Simulation summary

- silver arsenide (Ag3As) in Imm2: r2SCAN+rVV10 mean atomic volume 17.5 Å³/atom
- Mg2Li2P3O9N in P213, vacancy on the nitrogen sublattice: HSE06 (remark: further charges may be stable) (3+/+) CTL above the VBM 2.46 eV, (3+/+) CTL below the CBM 5.00 eV, (+/-) CTL above the VBM 4.78 eV, (+/-) CTL below the CBM 2.68 eV, (-/3-) CTL above the VBM 5.94 eV, (-/3-) CTL below the CBM 1.52 eV
- IrY2Si in P21/m: r2SCAN absorptive part of the interband relative permittivity at 0.5 eV 64, absorptive part of the interband relative permittivity at 0.75 eV 54, absorptive part of the interband relative permittivity at 1 eV 40, absorptive part of the interband relative permittivity at 1.25 eV 25, absorptive part of the interband relative permittivity at 1.5 eV 18, absorptive part of the interband relative permittivity at 2 eV 12
- Fr2(HF2)F2 in P4/mmm: r2SCAN hull distance 18 meV per atom, D_calc 5.52 g/cm^3, formation energy with SOC -2.187 eV atom⁻¹
- cubic LaMg(111) grown on hexagonal WS2(0001): r2SCAN+rVV10 shortest film–substrate distance 2.65 Å, interfacial dipole shift -0.86 eV
- C7H9Cl4Hg2NO (010) surface in P-1, terminated by H (out of CNH2) over H, C (out of 3 C), a half layer of C, H, H, CH, a half layer of C, 2 C (out of 3 C), H, CNH (out of CNH2) and O, from the bulk band edges: HSE06 CBM depth below vacuum 1.67 eV
- GaBa2AsO in P21/m: r2SCAN+rVV10 compression modulus 42 GPa
- Zn2Ir2Th in P4/mmm: r2SCAN ρλ along the worst axis 23.8 ×10⁻¹⁶ Ω m²
- ordered Sr0.5Ca1.5Sn in Pmc21: r2SCAN hull distance 6 meV per atom, atomisation energy per atom 3.21 eV atom⁻¹, D_calc 3.67 g/cm^3, formation energy with SOC -0.782 eV atom⁻¹
- PtGeBi in P213: r2SCAN Pt 5d PDOS per atom integrated over occupied states 9.0, normalized first moment of the occupied Pt 5d projected density of states about EF -3.71 eV, Ge 4s PDOS per atom integrated over occupied states 1.6, normalized first moment of the occupied Ge 4s projected density of states about EF -8.37 eV, Ge 4p PDOS per atom integrated over occupied states 2.6, normalized first moment of the occupied Ge 4p projected density of states about EF -3.31 eV
- Nb2Te3 in P21/m: r2SCAN avg. Im ε_inter for λ from 800 to 2500 nm 18
- C18H11BrN3O4Re in P-1: r2SCAN+rVV10 NN O–H separation 0.99 Å, NN C–H separation 1.08 Å, NN C–O separation 1.15 Å, NN C–N separation 1.33 Å, NN Re–C separation 1.89 Å, NN H–Br separation 2.24 Å
- Tl3TiCl6 in P21/c: r2SCAN+U+rVV10 hull distance 9 meV per atom, D_calc 5.11 g/cm^3, formation energy with SOC -1.415 eV atom⁻¹
- Li3AcP2 in P-3m1: r2SCAN hull distance 0.0 meV per atom, atomisation energy per atom 3.63 eV atom⁻¹, D_calc 4.49 g/cm^3, formation energy with SOC -1.122 eV atom⁻¹
- Cu4Y3Si4 in Immm: r2SCAN λ 0.17, share of the total EPC constant due to the three lowest-frequency phonon branches 16 %, superconducting critical temperature Tc 0.00 K, superconducting critical temperature Tc (anisotropic calculation) 0.00 K, electronic specific heat coefficient γ including electron-phonon enhancement 5.9 mJ/(K² mol of formula units), N(EF) for both spins 0.19 per eV per atom
- AlPd2Pr in Pnma: r2SCAN absorptive part of the interband relative permittivity at 0.5 eV 75, absorptive part of the interband relative permittivity at 0.75 eV 46, absorptive part of the interband relative permittivity at 1 eV 35, absorptive part of the interband relative permittivity at 1.25 eV 25, absorptive part of the interband relative permittivity at 1.5 eV 26, absorptive part of the interband relative permittivity at 2 eV 19
- Co3RhIr2 (11-20) surface in P3m1, film thickness 6.6 Å: HSE06 (remark: doubtful: it includes the strain energy of another functional's geometry) surface formation energy 2.43 J m-2
- Ni7Zr3As4 in C2/m: r2SCAN N_4d(EF) of Zr in states/(eV·Zr atom) 0.59, N_3d(EF) of Ni in states/(eV·Ni atom) 0.59, N_4s(EF) of As in states/(eV·As atom) 0.025, N_4p(EF) of As in states/(eV·As atom) 0.18
- CaScSn2 in Amm2: r2SCAN rigidity modulus 29.7 GPa, Young's modulus 75.7 GPa, Poisson ratio (ν) 0.27, D_calc 5.02 g/cm^3, incompressibility K 55.7 GPa, universal anisotropy 1.1
- zircon-type lanthanum vanadate, uniaxial [100] strain of +2%: HSE06+BSE (remark: doubtful) binding energy of the first direct exciton 1.129 eV, energy of the first bright exciton 3.931 eV, n(589 nm) with excitonic effects 2.104
- Ga3Co4Mn in Pmmm: r2SCAN rigidity modulus 94.3 GPa, Young's modulus 239 GPa, Poisson ratio (ν) 0.27, D_calc 8.83 g/cm^3, incompressibility K 169 GPa, universal anisotropy 0.98
- Sn3Ti5S in P63/mcm: r2SCAN L* value 74, CIELAB a* 3, CIELAB yellow-blue coordinate b* 1, chroma in the CIE L*a*b* colour space 3
- D022 Pd3Ta, uniaxial [100] strain of +2.4%: r2SCAN c 7.969 Å, D_calc 13.60 g/cm^3, average nearest-neighbor distance ⟨dNN⟩ 2.761 Å, distance from tantalum to the closest atom in its first coordination shell 2.758 Å, maximum distance from Ta to its first-shell neighbors 2.829 Å, average transverse strain -0.883 % [measured: unstrained Pd3Ta (I4/mmm): a = 3.88, c = 7.978 Å (diffraction)]
- GaAlIn2NAs3 in Aem2: vdW-DF calculated band gap 0.00 eV
- GdBiO4 in P21/c, at 300 K: r2SCAN cubic-to-harmonic force ratio in percent at classical thermal displacements 15, percentage contribution of four-phonon processes to the scattering of heat-carrying phonons 10, coherence contribution to lattice thermal conductivity in percent 11
- CrFeO2F2 in Pmm2: r2SCAN+U+rVV10 shortest interlayer contact 2.79 Å
- CaAu2GaGe in P4/nmm: r2SCAN mean Ca Bader volume 14.4 Å^3, mean Au Bader volume 25.8 Å^3, mean Ga Bader volume 16.6 Å^3, mean Ge Bader volume 18.8 Å^3
- TiSi2-type Al2Ru: rev-vdW-DF2 lowest optical-branch frequency at the BZ center (negative for an imaginary mode) 126.7 cm-1
- Ga4SrO7 in C2/c: r2SCAN total magnetic moment per atom 0.00 μ_B/atom
- cristobalite-type BPO4 in I-4: r2SCAN, from the elastic constants compressional wave speed in the polycrystal 7.40 km s⁻¹, S-wave velocity VS of the polycrystalline aggregate 4.87 km s⁻¹, elastic Debye temperature 726 K
- Pb5SnTe6 in C2/m: PBEsol compression modulus 45 GPa
- Nd3N2Cl in P63/mmc: r2SCAN, with a whole hole full-core-hole (FCH) N 1s photoabsorption cross section at the lowest-energy peak 1.718 Mb, position of the first N K-edge XANES peak (full core hole) 399.18 eV, first-inflection energy of the nitrogen K absorption edge with a full 1s core hole 396.5 eV, energy of the strongest N K-edge peak (full core hole) 399.2 eV